Computed values

r2SCAN predicts that C1 Cu1 La2 Rh1 in P4/mmm, No. 123 has a formation energy of -0.35 eV per atom.

r2SCAN gives Au1 O4 Sb1 in C2/c, No. 15 a formation energy of -0.80 eV per atom.

r2SCAN gives Cu2MnS3 in C2/m a formation energy of -0.50 eV per atom.

PBEsol gives Pt2 Rh1 Sn2 in P3̄m1, No. 164 a formation energy of -0.33 eV per atom.

r2SCAN predicts that Al9 Ca1 Ru2 in P6/mmm, No. 191 has a formation energy of -0.43 eV per atom.

r2SCAN predicts that Ge1 Ir1 in R3̄m, No. 166 has a formation energy of -0.08 eV per atom. In the lab, Ge1 Ir1 (Pnma) shows a formation enthalpy of -66.21 kJ/mol (direct synthesis calorimetry).

r2SCAN predicts that NaLi2Hf6B14 in R-3m has a formation energy of -0.87 eV per atom.

PET-OMat-S (machine-learned potential) gives Co3 Cu1 Ti8 in C222, No. 21 a formation energy of -0.20 eV per atom.

r2SCAN predicts that Ga2 Mn1 S4 in Pm, No. 6 has a formation energy of -0.87 eV per atom.

r2SCAN predicts that CuCoHfS4 in Imma has a formation energy of -0.98 eV per atom.

r2SCAN+rVV10 gives GeAs in R3m a formation energy of -0.04 eV per atom.

r2SCAN predicts that Sc3MnGa2 in Cmmm has a formation energy of -0.48 eV per atom.

r2SCAN gives Au1 Cr1 S3 Sn1 in Cmcm, No. 63 a formation energy of -0.59 eV per atom.

r2SCAN+U predicts that Li5Mn2Fe3O10 in C2/c has a formation energy of -2.02 eV per atom.

r2SCAN+rVV10 predicts that C₂H₆CdCl₂N₁₀ in P2₁/c, No. 14 has a formation energy of -0.21 eV per atom.

r2SCAN+D4 gives Cd5HgS6 in P3m1 (remark: doubtful: it includes the strain energy of another functional's geometry) a formation energy of -0.73 eV per atom.

PBEsol predicts that a two-dimensional (2D) nanosheet of Mo1 S6 Ti2 has a formation energy of -1.06 eV per atom.

r2SCAN+rVV10 predicts that C₂₄H₂₄O₂S₆ in P1̄, No. 2 has a formation energy of -0.07 eV per atom.

r2SCAN gives C4 Ga2 Ti9 Zn3 in P6̄m2, No. 187 a formation energy of -0.64 eV per atom.

r2SCAN predicts that F6 In1 Si1 Tl1 in P3m1, No. 156 has a formation energy of -2.81 eV per atom.

r2SCAN+rVV10 gives Bi2 In6 Pd1 in P6̄2m, No. 189 a formation energy of -0.12 eV per atom.

r2SCAN gives In1 Nb1 Ni1 Se3 in P2₁/m, No. 11 a formation energy of -0.67 eV per atom.

r2SCAN predicts that Au2 Sn3 Y2 in Cmcm, No. 63 has a formation energy of -0.64 eV per atom.

r2SCAN gives Ir3 Mg1 Zr2 in P4/mmm, No. 123 a formation energy of -0.80 eV per atom.

MACE-MPA-0 (machine-learned potential) predicts that Fe1 Si1 Zr1 in P4/nmm, No. 129 (remark: doubtful: it relaxed to a cell whose proportions differ from the given one's by over 8%) has a formation energy of -0.75 eV per atom.

r2SCAN+U gives Ca1 F6 Na2 Ni1 in P2₁/c, No. 14 a formation energy of -3.13 eV per atom.

revTPSS predicts that Fe1 W3 in Fm3̄m, No. 225 (remark: not the ground state) has a formation energy of 0.17 eV per atom.

r2SCAN gives Au4 Ba2 Sn1 Zn3 in P4̄m2, No. 115 a formation energy of -0.57 eV per atom.

r2SCAN gives Nb2 Pd1 in Fmmm, No. 69 a formation energy of -0.24 eV per atom.

r2SCAN predicts that Y5AgGa4 in P4/mmm has a formation energy of -0.58 eV per atom.

r2SCAN+U+rVV10 predicts that Ni1 O5 Sb2 Zn1 in P1̄, No. 2 has a formation energy of -1.42 eV per atom.

rVV10 gives Bi3S3Se2 in I4/mmm a formation energy of -0.15 eV per atom.